Computed values

We ran GGA-PBEsol on MgLaCu<sub>2</sub>P<sub>2</sub> (P-3m1) (remark: without LO-TO splitting) and found that its highest zone-center phonon is 318 cm-1.

When MgS (P63mc) (at 10 GPa) is calculated with r²SCAN (remark: without LO-TO splitting), the highest zone-center phonon is 490 cm-1. Measurements on MgS (Fm-3m) at ambient pressure find a highest zone-centre phonon of 240 cm⁻¹ (infrared spectroscopy).

We ran r²SCAN on BaLa<sub>2</sub>RuO<sub>7</sub> (P2<sub>1</sub>/c) (remark: without LO-TO splitting) and found that its highest zone-center phonon is 698 cm-1.

We ran PET-OMat-S (machine-learned potential) on rhombohedral BaBiO<sub>3</sub> (R-3) (-0.8% uniaxial strain along [0001]) (remark: without LO-TO splitting) and found that its highest zone-center phonon is 465 cm-1. Measurements on unstrained BaBiO3 (breathing-distorted perovskite, C2/m) find a highest zone-centre phonon of 565 cm⁻¹ (Raman scattering).

When NbO (Pm-3m) (+1% uniaxial strain along [111], other dimensions held) is calculated with HSE (remark: without LO-TO splitting), the highest zone-center phonon is 498 cm-1.

We ran HSE on KAgTa<sub>2</sub>N<sub>4</sub> (P-3m1) (remark: without LO-TO splitting) and found that its highest zone-center phonon is 739 cm-1.

We ran r²SCAN on Cr2OSe (P21/m) (remark: without LO-TO splitting) and found that its highest zone-center phonon is 532 cm-1.

When Cu<sub>2</sub>PbTe<sub>3</sub> (Imm2) (on the lattice of Cu2SnTe3) is calculated with r²SCAN (remark: without LO-TO splitting), the highest zone-center phonon is 185 cm-1.